Calculated properties

| Compound | Symmetry | System | Theory | Remark | Result | experimental value |
|---|---|---|---|---|---|---|
| PrIn2Sn | P4/mmm, no. 123 | (111) surface plane | r2SCAN | - | surface energy 0.6 J/m2 | - |
| Na2InBiI6 | R3, no. 146 | - | r2SCAN | - | volume 42 Å³/atom | - |
| Cmcm ScSi(001) on P2/c InNbO4(010) | - | - | r²SCAN+rVV10 | this method failed a lab check: work of separation | work of separation 1.69 J/m² | - |
| MgNiSn3 | Cmmm, no. 65 | - | r2SCAN | - | interband ε2 (0.5 eV) 69; interband ε2 (0.75 eV) 43; interband ε2 (1 eV) 36; interband ε2 (1.25 eV) 33; interband ε2 (1.5 eV) 31; interband ε2 (2 eV) 24 | - |
| TlFeI3 | Pnma, no. 62 | - | r²SCAN+U+rVV10 | - | bulk over shear modulus 1.95; longitudinal sound speed 2.52 km/s; transverse sound speed 1.39 km/s; mean sound speed 1.55 km/s; Debye temperature 143 K; minimum lattice thermal conductivity 0.28 W/(m K) | - |
| Fe9Ti3O16 | P-1, no. 2 | - | r²SCAN+U shifted to the HSE06 gap | - | calculated onset above band gap 0.36 eV; onset of direct absorption at 10 per μm 2.60 eV; direct absorption at 589 nm 3.4 per μm; efficiency of an ideal solar cell 0.5 μm thick by direct absorption 20.6 % | - |
| Rb2KCu3As2 | R-3m, no. 166 | - | PBEsol | - | electron effective mass 0.43 m_e | - |
| SrSe2O5 | P-1 | (001) surface, ending in O over Se, from the bulk band edges | HSE06 | - | surface electron affinity 2.8 eV | - |
| CdZnTe2 | I-42d | interstitial H | HSE06 | - | transition level above valence band (+1/-1) 1.15 eV; transition level below conduction band (+1/-1) 0.73 eV | - |
| CuAu(101) on SrO-ended SrTiO3(001) (cubic perovskite structure) | - | - | r²SCAN+rVV10 | this method failed a lab check: a work of adhesion's change between two substrates | work of separation 0.86 J/m²; work of adhesion (at most twice the metal's surface energy) 0.86 J/m²; contact angle 113 degrees | - |
| NaCaAsO4 | Pnma, no. 62 | - | r2SCAN | - | density 3.37 g/cm³; energy above competing phases -46 meV/atom; cohesive energy 4.79 eV/atom | - |
| Mg3Au3Ge | R-3m, no. 166 | - | AM05 | - | formation energy -0.3 eV/atom | - |
| Si5C2Ge3 | R3m, no. 160 | +2.25% shear strain between [11-20] and [1-100] | r2SCAN | - | mean distance to the nearest neighbour 2.096 Å; shortest distance from C to its first shell of neighbours 1.901 Å; longest distance from C to its first shell of neighbours 2.171 Å | - |
| K4Ag3O6 | C2/m, no. 12 | - | r2SCAN | - | formation energy -0.9 eV/atom | - |
| Ca3ScPt4 | P4/mmm, no. 123 | - | r2SCAN | - | unscreened plasma energy of free electrons 5.01 eV; least unscreened plasma energy over polarisations 4.50 eV; lowest plasmon 10.77 eV; plasmonic quality −ε1/ε2 at 633 nm 1.2; sunlight absorbed by an opaque piece 32 %; daylight through a 10 nm film 39 % | - |
| plutonium monosilicide (PuSi) | F-43m, no. 216 | - | HISS | not the ground state | volume 33 Å³/atom | PuSi (Pnma): volume = 21.85 Å³/atom (diffraction) |